Task: estimate the r²SCAN result for monoclinic magnesium titanate (MgTiO3) (C2/m).
Answer: S-wave velocity of the polycrystalline material 4.206 km/s and Debye temperature derived from elastic moduli 619.5 K
Experiment gives MgTiO3 (R-3) a Debye temperature of 687 K (from elastic constants, from the density and sound velocities measured by Liebermann). Experiment gives MgTiO3 (ilmenite structure, R-3) a transverse speed of sound of 4.49 km/s (polycrystal).

Task: estimate the PBE0 result for the (C_O–N_O) defect complex in beta-gallium oxide (C2/m) (remark: C_O–N_O(+4) may not be converged; the host may rearrange around C_O–N_O(+4)).
Answer: transition level ε(+4/+3) measured from the VBM 0.83 eV

Task: estimate the HSE06+SOC result for holes in Rb3Cd2Cl7 (I4/mmm).
Answer: (PF/τ)_max (300 K) 28 ×10¹⁰ W/(m K² s), (PF/τ)_max (600 K) 38 ×10¹⁰ W/(m K² s) and (PF/τ)_max (900 K) 42 ×10¹⁰ W/(m K² s)

Task: estimate the r²SCAN result for monoclinic zirconium disulfide (ZrS2) (P21/m).
Answer: RMS atomic displacement (Zr, a axis, 298 K) 0.081 Å, b-axis RMS displacement of Zr at 298 K 0.078 Å, rms displacement of Zr along c at 298 K 0.079 Å, RMS atomic displacement (S, a axis, 298 K) 0.083 Å, b-axis RMS displacement of S at 298 K 0.089 Å and rms displacement of S along c at 298 K 0.077 Å

Q: What does r2SCAN shifted to the HSE06 gap give for rhombohedral Ir1 Li8 O6 (R-3)?
A: The calculated E_onset − Eg is 0.02 eV, the lowest photon energy with direct absorption coefficient α_dir ≥ 10 μm⁻¹ is 1.76 eV, the direct optical absorption coefficient α at λ = 589 nm is 8.7 per μm and the ideal solar cell efficiency for a 0.5 μm thick absorber with direct absorption only is 22.5 %.

Q: What does GGA-PBEsol give for SrPtCuZn (R3m) (+2.4% uniaxial strain along [1-100], other dimensions held)?
A: The lowest q = 0 optical phonon frequency ν_opt (minus sign if imaginary) is 64.36 cm^-1.

Task: estimate the r²SCAN result for orthorhombic Nb1 O3 Sr1 (Cmcm).
Answer: B0 164 GPa

Task: estimate the r2SCAN with HSE06 band edges result for As on Zn's site in wurtzite ZnO (P63mc) (in the growth that favours it most) (remark: further charges may be stable).
Answer: midgap formation energy 0.40 eV

Q: What does r²SCAN give for tetragonal Mg2 Zn1 (I4/mcm)?
A: The electric field gradient Vzz at Mg is 0.84 ×10²¹ V/m², the η of the EFG at Mg is 0.43, the unsigned quadrupole coupling constant (QCC) of Mg is 4.04 MHz, the highest Mg NQR frequency is 1.17 MHz, the electric field gradient Vzz at Zn is -1.68 ×10²¹ V/m² and the η of the EFG at Zn is 0.05.

Q: What does r²SCAN give for tetragonal As1 Ca4 N1 Se1 (I4mm)?
A: The rms displacement of Se along c at 298 K is 0.085 Å and the rms vibrational amplitude of selenium in a direction perpendicular to c at 298 K is 0.115 Å.

Q: What does HSE give for the H_i defect in rhombohedral As4 Ga4 Hg1 Se1 (R3m)?
A: The transition level ε(+1/0) measured from the VBM is 0.98 eV and the transition level ε(+1/0) measured down from the CBM is 0.00 eV.

Task: estimate the r2SCAN with HSE06 band edges result for the V_S defect in orthorhombic Ga1 La1 O1 S2 (Pbcm) (4d site at (0.34, 0.51, 0.25)) (remark: further charges may be stable).
Answer: transition level ε(+2/0) measured from the VBM 1.55 eV and transition level ε(+2/0) measured down from the CBM 1.48 eV

Q: What does r2SCAN+U give for triclinic Mn1 Nb1 O3 (P-1) (at T = 600 K)?
A: The median free path of the heat carriers is 17 nm, the κ-weighted median phonon speed is 3.3 km/s and the median relaxation time of heat-carrying phonons is 4.1 ps.

Task: estimate the r2SCAN+rVV10 with HSE06 band edges result for a B2 SmRh(110)/orthorhombic Ba3P4(010) Schottky contact (remark: this method failed a lab check: a barrier's change between two metals on one substrate; 4f levels left out).
Answer: Schottky barrier height for electrons 0.00716 eV and Schottky barrier height for holes 1.06 eV

Task: estimate the r2SCAN+rVV10 result for monoclinic C4H16Ga2MnN4S4 (C2/c).
Answer: enthalpy of formation -0.39 eV atom⁻¹

Q: What does r²SCAN give for the (10-11) surface of rhombohedral barium nitride hydride (Ba2NH) (R-3m) (terminated by half a layer of H over Ba, from the bulk band edges)?
A: The surface EA is 0.76 eV.

Q: What does HSE give for LaAsS3 (Pna21)?
A: The calculated minimum direct band gap is 1.84 eV and the calculated band gap with SOC is 1.78 eV.

Q: What does r2SCAN+rVV10 give for full-Heusler Co2FeAl(100) grown on GdFeO3-type SrRuO3(010)?
A: The separation work is 4.38 J/m2, the shortest interfacial contact distance is 1.80 Å and the work function of Co2FeAl minus that of SrRuO3 is -0.69 eV.

Q: What does r2SCAN shifted to the HSE06 gap give for rhombohedral Cu1 Nd1 O2 (R-3m) (remark: 4f levels left out)?
A: The lowest photon energy with direct absorption coefficient α_dir ≥ 1 μm⁻¹ is 3.85 eV, the calculated E_onset − Eg is 0.07 eV, the lowest photon energy with direct absorption coefficient α_dir ≥ 10 μm⁻¹ is 4.00 eV, the direct optical absorption coefficient α at λ = 589 nm is 0.00 per μm and the ideal solar cell efficiency for a 0.5 μm thick absorber with direct absorption only is 0.2 %.

Q: What does r²SCAN give for monoclinic O3 V1 Zn1 (C2/c) (nonmagnetic calculation)?
A: The unit-cell edge length a is 9.834 Å, the length of lattice vector b is 8.750 Å, the unit cell dimension c is 4.949 Å, the crystal density is 5.155 g/cc and the avg. NN distance rNN is 1.865 Å.

Task: estimate the r²SCAN result for orthorhombic In1 N1 Sr2 (Cmcm).
Answer: B0 39 GPa

Task: estimate the r²SCAN result for rhombohedral Ga4 Ir1 La1 Rh2 (R-3m).
Answer: unscreened plasma energy of the conduction electrons 4.21 eV, lowest bare plasma energy over all polarisations 2.15 eV, energy of the lowest plasmon mode 14.66 eV, total solar absorptance of an opaque surface 46 %, luminous transmittance T_lum for a 10 nm thin film 29 % and width of the photon-energy range with hyperbolic dispersion 0.00 eV

Task: estimate the r2SCAN+rVV10 with HSE06 band edges result for the Al_Ge defect in monoclinic As3 Ge1 In1 Zn1 (Cm).
Answer: transition level ε(0/-1) measured from the VBM 0.05 eV and transition level ε(0/-1) measured down from the CBM 0.26 eV

Q: What does HSE12s give for the (010) surface of K2W2O7 (P21/c) (13.7 Å film)?
A: The calculated bandgap energy is 3.87 eV.

Task: estimate the MACE-MPA-0 (machine-learned potential) result for Ba2BiTaO6 (C2/m).
Answer: total energy with respect to the Fm-3m structure -15.39 meV per atom

Q: What does r²SCAN give for LaZn10Al2 (Fmmm)?
A: The volume is 16.1 Å^3/atom.

Q: What does r2SCAN+rVV10 give for monoclinic I2 La4 S1 Si1 (P2/m)?
A: The calculated bandgap energy is 0.00 eV.

Q: What does r2SCAN+rVV10 give for monoclinic Ce1 Cs1 Na1 S3 (P21/m)?
A: The energy offset between the first and second valence bands is 0.01 eV.

Q: What does r2SCAN+rVV10 shifted to the HSE06 gap give for Hg3TaSe2F6 (C2/m)?
A: The n(0) is 2.47, the ε_inf is 6.12, the n(589 nm) is 2.31, the birefringence Δn at long wavelengths is 0.414, the birefringence at 589 nm is 0.391 and the lowest photon energy with direct absorption coefficient α_dir ≥ 1 μm⁻¹ is 0.95 eV.

Task: estimate the r²SCAN result for tetragonal Al1 Au4 Sn3 Sr2 (P-4m2).
Answer: electric field gradient Vzz at Sr 1.70 ×10²¹ V/m², η of the EFG at Sr 0.64, unsigned quadrupole coupling constant (QCC) of Sr 12.5 MHz, highest Sr NQR frequency 2.02 MHz, electric field gradient Vzz at Al -1.33 ×10²¹ V/m² and η of the EFG at Al 0.00

Q: What does r2SCAN with HSE06 band edges give for the V_As defect in zircon-type yttrium arsenate (remark: further charges may be stable)?
A: The number of unpaired electrons in the +2 charge state is 1, the number of unpaired electrons in the +1 charge state is 0.00, the number of unpaired electrons in the 0 charge state is 1, the number of unpaired electrons in the -1 charge state is 0.00 and the number of unpaired electrons in the -3 charge state is 0.00.

Q: What does r²SCAN give for orthorhombic C4 Ni1 Zr6 (Cmcm)?
A: The Zr 4d contribution to N(EF) in states per eV per Zr atom is 0.36, the Ni 3d contribution to N(EF) in states per eV per Ni atom is 0.32 and the C 2p contribution to N(EF) in states per eV per C atom is 0.083.